Values from experiment

composition, source, unit cell volume [Å³]
"DyCl3 (Cmcm, 16 atoms per cell, diffraction)", measured, 383.5
"CsCuBr3 (C2221, 40 atoms per cell, diffraction)", measured, 1239
"H7C4Cl3O (P21/c, Z = 4, 150 K, diffraction)", measured, 804.2
"CaB6 (D2_1 (CaB6 type), Pm-3m, 7 atoms per cell)", measured, 70.96